Calculations on rhombohedral ZnIn2S4 in R3m with DD-r²SCANH with spin-orbit coupling yield a bandgap difference (lowest direct − fundamental, DD-r2SCANH) of 0.00 eV.
Calculations on orthorhombic Rb₂AsP₂ in Fmmm with r2SCAN yield a magnetic moment per atom of 0.0 μ_B/atom.
With PBE, we obtain for cubic LiH in Fm3̄m (remark: without LO-TO splitting) a top zone-centre optical mode of 590 cm-1. Experiment gives it a highest zone-centre phonon of 590.4 cm⁻¹ (zone-centre TO phonon).
Calculations on rhombohedral LiTaN₂ in R3̄m with optB86b-vdW yield a formation enthalpy of -1.2 eV atom⁻¹.